Computed values

tetragonal Ni2PtIrW2 in P4mm, No. 99; RPA@PBEsol (remark: doubtful: it includes the strain energy of another functional's geometry); heat of formation: -0.02 eV atom⁻¹
Y2MnGa3 in P63/mmc; HSE06 (remark: doubtful: it includes the strain energy of another functional's geometry); heat of formation: -0.58 eV atom⁻¹
monoclinic Rb6O2Se in C2/m, No. 12; r²SCAN+rVV10; heat of formation: -1.10 eV atom⁻¹
monoclinic RhK3F6 in C2/m, No. 12; r2SCAN; heat of formation: -2.62 eV atom⁻¹
triclinic AuTl2I3Br2 in P-1, No. 2; r2SCAN; heat of formation: -0.63 eV atom⁻¹
monoclinic Ga2In2SiTe4 in C2, No. 5; r²SCAN+rVV10; heat of formation: -0.33 eV atom⁻¹
tetragonal AlAu3Sr2Ge4 in P-4m2, No. 115; r2SCAN; heat of formation: -0.51 eV atom⁻¹
tetragonal Ga4Au3MgBa2 in P-4m2, No. 115; r2SCAN; heat of formation: -0.56 eV atom⁻¹
NdB4 in P4/mbm; vdW-DF3-opt2; heat of formation: -0.59 eV atom⁻¹ [experiment: formation enthalpy -266 kJ/mol (at 298 K)]
rock-salt CaO in Fm-3m; r²SCAN+U+rVV10; heat of formation: -3.31 eV atom⁻¹ [experiment: formation enthalpy -635.09 kJ/mol]
monoclinic FeMnNb4Ge in P2/m, No. 10; r2SCAN; heat of formation: -0.20 eV atom⁻¹
monoclinic europium(II) thiocyanate in C2/c, No. 15; r2SCAN; heat of formation: -0.54 eV atom⁻¹